First-principles data

When MoN (P-6m2) is calculated with r2SCAN, the mean atomic volume is 10.0 Å3/atom. In experiments on MoN (P63mc), the volume is 10.01 Å³/atom (diffraction).

We ran linear response in PBEsol on B2 BeTi and found that its dimensionless e-ph coupling constant is 0.10.

When Li2CP2 (I4/mmm) is calculated with PBEsol (remark: doubtful), the static εr is 14.1.

We ran r2SCAN on In2Au (P63/mmc) and found that its ρ is 9.67 g cm⁻³, its decomposition energy (negative if stable) is 127 meV atom⁻¹, its crystal binding energy relative to isolated atoms is 2.93 eV atom⁻¹ and its density of states at the Fermi level is 0.29 per eV per atom. Experiment gives In2Au (Fm-3m) a density of 10.3 g/cm³.